| formula | symmetry | case | method | result | measured |
|---|---|---|---|---|---|
| 3R-tungsten(IV) sulfide | - | nanosheet, 1 monolayer | PBE+D3(BJ) | E_f -0.86 eV per atom | - |
| eta-Zn2Mg | P63/mmc | - | r²SCAN | ρ 5.36 g/cm3; cohesive energy 1.72 eV per atom; total DOS at the Fermi energy 0.21 per eV per atom | Zn2Mg (η', distorted Ni2In (B8_2) type, P21/m): density = 4.34 g/cm³ (density from lattice constants, precipitate in Al-Zn-Mg alloy, electron diffraction) |
| BC2O | P2221 | - | GGA-PBE | E_f 0.03 eV per atom | - |
| tetragonal cerium dicarbide | I4/mmm | - | GGA-PBE | ρ 6.07 g/cm3; energy relative to competing phases 53 meV atom⁻¹; cohesive energy 6.86 eV per atom; total DOS at the Fermi energy 1.31 per eV per atom | density = 5.56 g/cm³ (X-ray density) |
| ordered GdCu2Ge0.5Si1.5 | P4mm | - | r2SCAN+rVV10 | ρ 7.59 g/cm3; energy relative to competing phases 1 meV atom⁻¹; cohesive energy 4.97 eV per atom; total DOS at the Fermi energy 0.24 per eV per atom | - |
| Mn6GeSbO12 | R3 | - | r²SCAN | ρ 5.52 g/cm3; energy relative to competing phases 58 meV atom⁻¹; cohesive energy 4.89 eV per atom; total DOS at the Fermi energy 0.27 per eV per atom | - |
| Li3TeI | R3m | - | GGA-PBE | atomic volume 27.6 Å^3/atom | - |
| CsAs | P63/mmc | - | r²SCAN | atomic volume 46.5 Å^3/atom | CsAs (P-62m): volume = 37.44 Å³/atom (diffraction) |